First-principles data

C4H6CuN8 (space group P21/c)
functional: r2SCAN+rVV10 and HSE06
strongest infrared line wavenumber: 2221 cm^-1
highest infrared intensity among the vibrational modes: 5334 km/mol
IR intensity summed over all modes: 11839 km/mol
maximum polar LO phonon wavenumber: 3483 cm^-1

Cmcm ScGe(001) on P63/mmc InSe(0001)
functional: r2SCAN+rVV10
remark: this method failed a lab check: work of separation
work of separation (WoS): 0.475 J/m2

2H-MoS2 (space group P63/mmc), N on S's site next to Se on S's site
functional: HSE06
magnetic moment (q = 0): 1 μ_B

FrKMnCl4 (space group P21/m)
functional: r2SCAN+U+rVV10
3p orbital population per K atom (occupied states): 6.0
occupied K 3p band centre relative to the VBM: -12.19 eV
3d orbital population per Mn atom (occupied states): 5.2
occupied Mn 3d band centre relative to the VBM: -2.49 eV
3p orbital population per Cl atom (occupied states): 5.7
occupied Cl 3p band centre relative to the VBM: -1.91 eV

ScSbSe3 (space group R3m), sheet, 1 layer
functional: r2SCAN+rVV10
energy of cleavage: 0.36 J/m2

I-42d CuGaTe2(110) on F-43m ZnTe(110)
functional: r2SCAN+rVV10 with HSE06 band edges
valence band offset (film relative to the substrate): 0.42 eV

PbZrO₃(001) [Pbam]/FeSe₂(101) [Pnnm] junction
functional: r2SCAN+rVV10
work of separation (WoS): 0.69 J/m2
shortest interfacial contact distance: 2.78 Å
dipole potential step across the interface: 0.15 eV

YNb₆Sn₆ (space group Immm)
functional: r2SCAN
electronic DOS at the Fermi energy: 0.25 per eV per atom

Zr₆RuSn₂ (space group P6̄2m)
functional: r2SCAN
CIELAB lightness L*: 76
CIELAB red-green coordinate a*: 5
CIE 1976 b* coordinate: 1
C* value in CIELAB color space: 5

C₁₂H₂₂O₄Pb (space group P1̄)
functional: r2SCAN+rVV10
mh* (DOS): 5.6 m_e
effective density of states for holes at T = 300 K: 3.3e+20 cm^-3
VB1–VB2 splitting: 0.05 eV

RuB (space group P-6m2)
functional: PBEsol
formation energy from the elements: -0.36 eV per atom

In2Al3N5 (space group R-3m)
functional: r2SCAN
min. optical phonon freq. at Γ (imag. as negative): 91.25 cm^-1
isotropic average of the lattice thermal conductivity tensor at 300 K: 11.67 W/(m K)
κL (⊥ c, 300 K): 12.91 W/(m K)
lattice thermal conductivity in the c direction at 300 K: 9.175 W/(m K)
Tr(κL)/3 at 300 K with zero isotopic mass variance: 11.68 W/(m K)

InGaB₂N₄ (space group Amm2), uniaxial strain ε = +1.2% along [010]
functional: PBEsol
min. optical phonon freq. at Γ (imag. as negative): 120.5 cm^-1
relative permittivity εr (electronic contribution, averaged over directions): 6.412
n_avg (long-wavelength limit, mean over directions): 2.532

Sc₃VRu₄ (space group P4/mmm)
functional: r2SCAN
atomic volume: 15.5 Å^3/atom

Y₆GeAs₃S₂ (space group C2/m)
functional: r2SCAN
electronic DOS at the Fermi energy: 0.18 per eV per atom

MnIr₂Ga₄ (space group R3̄m)
functional: r2SCAN
Mn local moment: 3.63 μ_B

Y₂InSn₃ (space group Cmmm)
functional: r2SCAN
formation energy from the elements: -0.62 eV per atom

In₅NAs₂Sb₂ (space group R3m)
functional: r2SCAN
formation energy from the elements: -0.06 eV per atom

hexagonal MnCoGe
functional: AM05
DOS near EF (about ±0.2 eV): 0.841 states/eV per atom
near-EF spin polarization: -31.25 %
highest spin magnetic moment among all atomic sites: 2.892 μ_B
expt.: ordered moment = 2.4 μB (hexagonal Ni2In-type, for Mn, NMR)

ThC (space group C2/m)
functional: r2SCAN
bulk modulus K: 92 GPa
expt.: ThC (Fm-3m): bulk modulus = 109 GPa

InBi (space group P4/nmm)
functional: r2SCAN+rVV10
11 component of the elastic stiffness tensor in Voigt notation: 65.1 GPa
12 component of the elastic stiffness tensor in Voigt notation: 31.7 GPa
13 component of the elastic stiffness tensor in Voigt notation: 29.5 GPa
33 component of the elastic stiffness tensor in Voigt notation: 35.7 GPa
44 component of the elastic stiffness tensor in Voigt notation: 25.0 GPa
66 component of the elastic stiffness tensor in Voigt notation: 18.7 GPa

Nb₇B₄C₄ (space group Immm)
functional: r2SCAN
ε″ (interband, 3 eV): 20
ε″ (interband, 5 eV): 12

GaAs(110)/PdSi interface
functional: r2SCAN
interface energy E_int: 0.85 J/m2

perovskite KZnF3 (space group Pm-3m)
functional: r2SCAN
hull distance: 0.0 meV per atom
atomization energy per atom: 3.83 eV per atom
mass density: 4.05 g/cm³
expt.: density = 4.024 g/cm³ (cubic perovskite, 295 K, X-ray density)